DFT results

compound; space group; functional; average linear thermal expansion coefficient at room temperature [10⁻⁶/K]; Grüneisen parameter at room temperature; Cp (300 K) [J/(mol K)]; entropy at 298.15 K [J/(mol K)]; experimental value
orthorhombic SrPd2As2; Fmmm; PBEsol; 16.61; 2.214; 126.00; 206.95; SrPd2As2 (I4/mmm): heat capacity = 124 J/(mol K) (300 K, relaxation calorimetry)
Cu3Au-type Ag3Au; -; PET-OMAD-S (machine-learned potential); 15.55; 2.363; 100.40; 167.52; -
cubic Cu3Ir; Pm-3m; PBEsol; 10.54; 2.084; 97.88; 132.68; -
rock-salt CaTe; Fm-3m; PET-OMAD-S (machine-learned potential); 13.69; 1.306; 49.00; 80.68; standard entropy = 80.8 J/(mol K) (B1, 298.15 K)